Simulation summary

* white P [P-1, no. 2]: HSE06 hybrid DFT calculated band-gap energy 3.77 eV; vs lab value: band gap 1.9 eV (fibrous red phosphorus)
* B1 MgSe, -2.25% uniaxial strain along [111], other dimensions held: r2SCAN meta-GGA calculated band-gap energy 2.33 eV; vs lab value: unstrained MgSe (zinc blende, F-43m): band gap 4.05 eV (300 K)
* NbIrPb [F-43m, no. 216]: GW (G0W0@PBEsol) calculated band-gap energy 0.99 eV
* W12Te2Se11S11 [P31m, no. 157]: DD-RSH-CAM with spin-orbit coupling calculated band-gap energy 1.01 eV
* NaMgP [P4/nmm, no. 129]: HSE06 hybrid DFT calculated band-gap energy 2.42 eV
* SiC [P3m1, no. 156], -2% biaxial strain in the (11-20) plane: r2SCAN50 calculated band-gap energy 4.97 eV; vs lab value: SiC (4H, P63mc): band gap 3.28 eV (p-type)
* trüstedtite (Ni3Se4), +1.5% biaxial strain in the (001) plane, other dimensions held: HSE06 hybrid DFT calculated band-gap energy 0.00 eV; vs lab value: unstrained Ni3Se4 (C2/m): band gap 0 eV (metallic, no gap)
* SrPtH3 [C2/c]: HSE06 hybrid DFT calculated band-gap energy 2.14 eV